Calculated properties

PET-OMat-S (machine-learned potential) gives NbNi2 [Immm] (remark: without LO-TO splitting) a highest zone-center phonon of 228 cm-1.
GGA-PBEsol predicts that PtS [P42/mmc] (remark: without LO-TO splitting) has a highest zone-center phonon of 478 cm-1.
PBEsol+U gives cubic In₂MnHgF₆ [Fm3̄m] (remark: doubtful; without LO-TO splitting) a highest zone-center phonon of 460 cm-1.
r²SCAN predicts that orthorhombic TaNiB₂ [Pnma] (remark: without LO-TO splitting) has a highest zone-center phonon of 758 cm-1.
PET-OMat-S (machine-learned potential) predicts that orthorhombic TaNb₅Co₄Ni₂ [Imm2] (remark: without LO-TO splitting) has a highest zone-center phonon of 254 cm-1.
r²SCAN predicts that cubic ordered Mg₀.₂₅Zn₀.₇₅Se [P4̄3m] (remark: without LO-TO splitting) has a highest zone-center phonon of 301 cm-1.
PET-MAD-S 1.6+D3(BJ) (machine-learned potential) gives monoclinic Sr₄Au₂AsP [P2/m] (remark: without LO-TO splitting) a highest zone-center phonon of 238 cm-1.
rVV10 gives PdSe2 [P-3m1] (on the lattice of PdTe2) (remark: without LO-TO splitting) a highest zone-center phonon of 183 cm-1. When unstrained PdSe2 (orthorhombic puckered pentagonal layered, Pbca) is measured, the highest zone-centre phonon is 271.5 cm⁻¹ (300 K, Raman).
GGA-PBEsol predicts that monoclinic Fe₂Co₃Ni [C2/m] (remark: without LO-TO splitting) has a highest zone-center phonon of 294 cm-1.
HSE predicts that hexagonal MgScAu₂Si₂ [P6̄m2] (remark: without LO-TO splitting) has a highest zone-center phonon of 338 cm-1.
PET-OMat-S (machine-learned potential) predicts that Ga4Al2N4SbP [Cm] (remark: without LO-TO splitting) has a highest zone-center phonon of 647 cm-1.
r²SCAN gives B2 NiAl [Pm-3m] (remark: without LO-TO splitting) a highest zone-center phonon of 309 cm-1.
PET-OMat-S (machine-learned potential) predicts that orthorhombic Ag₂ZnGeS₂Se₂ [Fmm2] (remark: without LO-TO splitting) has a highest zone-center phonon of 321 cm-1.
HSE06+D3(BJ) gives triclinic IFCl₂ [P1̄] (remark: without LO-TO splitting) a highest zone-center phonon of 542 cm-1.
GGA-PBEsol predicts that trigonal CdZn₃S₃Te [P3m1] (+0.75% uniaxial strain along [1-100]) (remark: without LO-TO splitting) has a highest zone-center phonon of 330 cm-1.
HISS predicts that tetragonal NiCuTe [P4/nmm] (remark: without LO-TO splitting) has a highest zone-center phonon of 214 cm-1.